Q: What does r2SCAN+rVV10 give for CuInTe2 (Pmn21, #31) (at a temperature of 300 K)?
A: The frequency at which the normalised accumulated lattice thermal conductivity reaches 50% is 27 cm^-1 and the frequency at which the normalised accumulated lattice thermal conductivity reaches 90% is 64 cm^-1.

Task: estimate the r2SCAN shifted to the HSE06 gap result for BiHgOS (C2, #5).
Answer: computed E_onset − E_g 0.05 eV, lowest photon energy with direct absorption coefficient α_dir ≥ 10 μm⁻¹ 3.06 eV, α_direct at λ = 589 nm 0.00 per μm and maximum theoretical PV efficiency for a 0.5-micrometer-thick absorber (direct absorption only) 11.5 %

Task: estimate the r2SCAN+rVV10 result for I4/mcm Mo5Si3(110) on Pm-3m RuAl(110).
Answer: ideal work of separation 4.61 J m-2, shortest nearest-neighbour distance across the interface 2.41 Å and V_CPD -0.28 eV

Task: estimate the r²SCAN result for V12Ga3Sb (Pmmm).
Answer: average Bader charge of V 0.41 e, average Bader charge of Ga -1.15 e and average Bader charge of Sb -1.43 e

Task: estimate the r²SCAN result for a (100)-oriented Mn2CoGe surface (Imm2, #44).
Answer: specific surface energy 1.6 J m-2

Q: What does r²SCAN give for SrAu9In2 (R-3m, #166)?
A: The V_zz(Sr) is 4.93 ×10²¹ V/m², the EFG asymmetry parameter η at the Sr site is 0.00, the magnitude of C_Q(Sr) is 36.4 MHz, the position of the highest-frequency peak in the strontium NQR spectrum is 6.06 MHz, the V_zz(In) is -0.88 ×10²¹ V/m² and the EFG asymmetry parameter η at the In site is 0.00.

Task: estimate the r²SCAN result for PdCu2Ag (P4/mmm, #123).
Answer: resistivity–mean free path product along the worst axis 11.0 ×10⁻¹⁶ Ω m²

Task: estimate the r²SCAN result for Sr2AgO2Cl (R-3m, #166).
Answer: closest Ag–O contact distance 2.04 Å, closest Sr–O contact distance 2.40 Å and closest Sr–Cl contact distance 3.14 Å

Task: estimate the r2SCAN with HSE06 band edges result for a vanadium substitutional on Mg in SrMgSi (Pnma, #62) (growth conditions most conducive to defect formation).
Answer: energy of formation for net charge +3 with the electron chemical potential at the VBM 2.07 eV, energy of formation for net charge +2 with the electron chemical potential at the VBM 1.58 eV, energy of formation for net charge +1 with the electron chemical potential at the VBM 1.26 eV, energy of formation for net charge 0 with the electron chemical potential at the VBM 1.33 eV, energy of formation for net charge -1 with the electron chemical potential at the VBM 1.77 eV and energy of formation for net charge -2 with the electron chemical potential at the VBM 2.47 eV

Q: What does GGA-PBEsol give for UIrAl (P-62m, #189)?
A: The N(E) within ~0.2 eV of E_F is 1.631 states/eV per atom, the spin polarization near the Fermi level is 51.21 % and the largest atomic spin magnetic moment is 1.515 μB.
As measured, it has an ordered moment of 0.93 μB (for U, neutron diffraction).

Q: What does r²SCAN give for V3CP (Cmcm, #63) ((001) biaxial strain, ε = +0.5%)?
A: The N(E) within ~0.2 eV of E_F is 0.692 states/eV per atom, the E(ε) − E(0) is 0.616 meV atom⁻¹ and the average in-plane stress (σ_xx + σ_yy)/2 (tensile > 0) is 1.712 GPa.

Task: estimate the r²SCAN result for Fe3Co5 (P4/mmm, #123).
Answer: nearest-neighbour spacing d(Co–Co) 2.44 Å and closest Fe–Co contact distance 2.45 Å

Task: estimate the r²SCAN result for Ba5Ti2N6 (P-1, #2).
Answer: electron density-of-states effective mass 1.1 m₀, effective density of states in the conduction band at 300 K 3e+19 cm^-3, energy separation to the next conduction band 0.26 eV, m_h 3.9 m₀, density of states effective mass of holes 8.1 m₀ and effective density of states at the valence band edge at 300 K 5.8e+20 cm^-3

Task: estimate the r²SCAN result for Y3Ag2Zn9 (Immm).
Answer: absorption cross section per unit volume of a small sphere in water from 400 to 700 nm 20 μm²/μm³ and absorption cross section per unit volume of a small sphere in water from 700 to 1350 nm 4.0 μm²/μm³

Q: What does r²SCAN give for Ca2Mg3Rh (R-3m, #166)?
A: The width of the hyperbolic region is 0.00 eV and the average interband dielectric loss factor ε″ over the 800–2500 nm band is 39.

Q: What does HSE give for Na3AsS4 (Pmn21) (on the lattice of Ag3AsS4)?
A: The computed E_gap is 3.0 eV.

Task: estimate the r²SCAN result for CaMg2Rh (Pnma, #62).
Answer: resistivity ρ at 300 K 20 micro-ohm cm

Q: What does r²SCAN give for MgTiRh4Zn2 (P4/mmm)?
A: The elastic constant C11 is 304 GPa, the elastic constant C12 is 109 GPa, the elastic constant C13 is 140 GPa, the elastic constant C33 is 252 GPa, the elastic constant C44 is 97.6 GPa and the elastic constant C66 is 65.7 GPa.

Q: What does r²SCAN give for YPS (Pnma, #62)?
A: The wavenumber of the most intense infrared band is 250 cm^-1, the intensity of the strongest IR band is 356 km/mol, the sum of infrared (IR) band intensities is 1176 km/mol and the wavenumber of the highest-lying longitudinal polar phonon is 393 cm^-1.

Task: estimate the r²SCAN result for CrCo2Zn (P4/mmm).
Answer: V_zz(Cr) -2.30 ×10²¹ V/m², EFG asymmetry parameter η at the Cr site 0.39, magnitude of C_Q(Cr) 8.36 MHz, position of the highest-frequency peak in the chromium NQR spectrum 4.29 MHz, V_zz(Co) -2.45 ×10²¹ V/m² and EFG asymmetry parameter η at the Co site 0.87

Q: What does r²SCAN give for GaTaO4 (C2/m, #12)?
A: The bulk modulus B is 198 GPa.

Q: What does r²SCAN give for Ca2Au5Zn5 (Pmmm, #47)?
A: The density of electronic states at ε_F is 0.37 per eV per atom.

Q: What does r²SCAN give for KBaBiUO7 (Imma, #74) (temperature: 300)?
A: The highest principal lattice thermal conductivity (LTC) at 300 K from an r2SCAN phonon BTE calculation is 1.97 W/(m·K), the isotopically pure average lattice thermal conductivity at 300 K (r2SCAN, BTE) is 1.64 W/(m·K), the four-phonon contribution to the total scattering rate of heat-carrying phonons at 300 K (BTE, r2SCAN) is 12.9 %, the Λ_50 at 300 K (phonon BTE, r2SCAN) is 8.6 nm, the κ_ph,a (300 K, r2SCAN BTE) is 1.60 W/(m·K) and the BTE-calculated b-direction phonon thermal conductivity κ_ph at 300 K in r2SCAN is 1.97 W/(m·K).

Task: estimate the r2SCAN+rVV10 shifted to the HSE06 gap result for C10H12AgN3O6 (P-1, #2).
Answer: lowest photon energy with direct absorption coefficient α_dir ≥ 1 μm⁻¹ 3.76 eV, computed E_onset − E_g 0.04 eV, lowest photon energy with direct absorption coefficient α_dir ≥ 10 μm⁻¹ 4.45 eV, α_direct at λ = 589 nm 0.00 per μm and maximum theoretical PV efficiency for a 0.5-micrometer-thick absorber (direct absorption only) 0.4 %